Calculated properties

1. BaAlGeF (P4/nmm), (100) surface, ending in BaAlGeF over BaAlGeF: DFT-r2SCAN out-of-plane displacement of outer barium atoms (positive away from the slab centre) -0.05 Å, out-of-plane displacement of outer aluminum atoms (positive away from the slab centre) -0.32 Å, out-of-plane displacement of outer germanium atoms (positive away from the slab centre) 0.03 Å, out-of-plane displacement of outer fluorine atoms (positive away from the slab centre) 0.14 Å
2. diamond cubic silicon, pair made of a Zn substitutional and a Ga substitutional: DFT-HSE06 (remark: shallow levels aren't counted) most positive stable net charge 0 e, lowest charge at which the defect is stable -1 e
3. orthorhombic PbO (lead(II) oxide) (Pnma): DFT-HSE06 theoretical E_g 2.54 eV [expt.: PbO (α, P4/nmm): band gap = 1.96 eV (direct)]
4. wurtz-kesterite SnCdAg2S4, S-site N, 2a (0.86, 0.18, 0.5): DFT-HSE06 acceptor ionization energy (0/−) 0.73 eV, (0/−) charge transition level below the CBM 0.85 eV
5. monoclinic Cr2P3O11 (C2/c): r2SCAN+U rms displacement of O along the a axis at 298 K 0.085 Å, rms displacement of O along the b axis at 298 K 0.093 Å, √⟨u_c²⟩ of O at 298 K 0.091 Å
6. tetragonal Ga4In5Cd (P4/mmm): DFT-r2SCAN interband imaginary permittivity ε″ at 0.5 eV 149, interband imaginary permittivity ε″ at 0.75 eV 67, interband imaginary permittivity ε″ at 1 eV 57, interband imaginary permittivity ε″ at 1.25 eV 37, interband imaginary permittivity ε″ at 1.5 eV 34, interband imaginary permittivity ε″ at 2 eV 16
7. tetragonal ZnBaAsF (P4/nmm), Zn-site Li: DFT-HSE06 acceptor ionization energy (0/−) 0.04 eV, (0/−) charge transition level below the CBM 0.97 eV
8. monoclinic SnMnS4 (P2/m): DFT-HSE06 (remark: doubtful: it includes the strain energy of another functional's geometry) heat of formation -0.42 eV/atom
9. KSrCrF6 (P-31c): r2SCAN+U distance to the convex hull 58 meV per atom, mass density 3.19 g/cm^3
10. monoclinic CoZnRb6O5 (Cm): r2SCAN+U heat of formation -1.36 eV/atom
11. orpiment (As2S3) (P21/c), at 300 K: r2SCAN+rVV10 lattice thermal conductivity along the a axis within a single 100 nm grain 2.3 W m-1 K-1, lattice thermal conductivity along the b axis within a single 100 nm grain 0.69 W m-1 K-1, phonon thermal conductivity in the c direction inside one 100 nm grain 4.4 W m-1 K-1
12. orthorhombic ZnRbCsF5 (Pmmm): DFT-r2SCAN density of states effective mass for electrons 25 m_e, CB effective density of states at 300 K 3.1e+21 cm^-3, hole eff. mass 2.4 m_e, density-of-states mass m_d* for holes 7.0 m_e, N_V (300 K) 4.6e+20 cm^-3, energy separation to the next valence band of the same spin 0.64 eV
13. orthorhombic Mn2C (Pnnm): DFT-r2SCAN magnetic moment per atom 1.77 μ_B/atom
14. tetragonal ZnRh9Cr2 (P4/mmm): DFT-r2SCAN Cr 3d projected DOS at the Fermi level (states/eV per Cr atom) 1.15, Rh 4d projected DOS at the Fermi level (states/eV per Rh atom) 1.06, Zn 3d projected DOS at the Fermi level (states/eV per Zn atom) 0.037
15. rhombohedral Nb3HfO6 (R-3), positive charge carriers (holes): HSE06 + spin-orbit coupling S at carrier concentration 1e+18 cm⁻³ and T = 600 K 711 μV/K, S at carrier concentration 1e+19 cm⁻³ and T = 600 K 512 μV/K, S at carrier concentration 1e+20 cm⁻³ and T = 600 K 315 μV/K, S at carrier concentration 1e+21 cm⁻³ and T = 600 K 126 μV/K
16. trigonal Pd2Rh2Ru (P-3m1): DFT-r2SCAN reflectivity (450 nm) 75 %, reflectivity (550 nm) 78 %, reflectivity (633 nm) 81 %, reflectivity (650 nm) 81 %
17. a-Al2HfO5, B interstitial defect, arithmetic mean over sites: DFT-HSE06 (remark: this method failed its lab check; a learned potential made the glass) (3+/2+) charge transition level above the VBM 4.36 eV, (3+/2+) charge transition level below the CBM 1.37 eV, (2+/+) charge transition level above the VBM 3.37 eV, (2+/+) charge transition level below the CBM 2.36 eV, (3+/+) charge transition level above the VBM 3.87 eV, (3+/+) charge transition level below the CBM 1.87 eV
18. monoclinic C8H9NO6 (Pc): r2SCAN+rVV10 mean atomic volume 9.4 Å³/atom [expt.: volume = 10.14 Å³/atom (298 K, diffraction)]
19. trigonal C10H8N4S (P3_221): r2SCAN+rVV10 distance to the convex hull 264 meV per atom, crystal binding energy relative to isolated atoms 5.06 eV/atom, mass density 1.52 g/cm^3
20. cubic Mn4TaMg (F-43m): DFT-r2SCAN reflectivity (450 nm) 56 %, reflectivity (550 nm) 62 %, reflectivity (633 nm) 64 %, reflectivity (650 nm) 64 %
21. tetragonal ZnPdZrHf (P4mm): DFT-r2SCAN Drude plasma energy ħΩ_p 3.39 eV, r.m.s. Fermi speed 3.45 ×10⁵ m/s, figure of merit ρ_0λ 16.3 ×10⁻¹⁶ Ω m², smallest principal plasma frequency 3.05 eV, maximum plasma frequency 3.55 eV, ρλ along the most favorable axis 15.2 ×10⁻¹⁶ Ω m²
22. tetragonal GaCuPd2 (I4/mmm): DFT-r2SCAN minimum palladium–copper bond distance d_min 2.63 Å, minimum palladium–gallium bond distance d_min 2.63 Å
23. Dy3Ru2Ge3 (Cmcm): DFT-r2SCAN heat of formation -0.86 eV/atom
24. trigonal Ga2NbTa3B2 (P3m1): DFT-r2SCAN wavelength of the dip in reflectivity 460 nm, reflectivity at the bottom of the spectral dip 43 %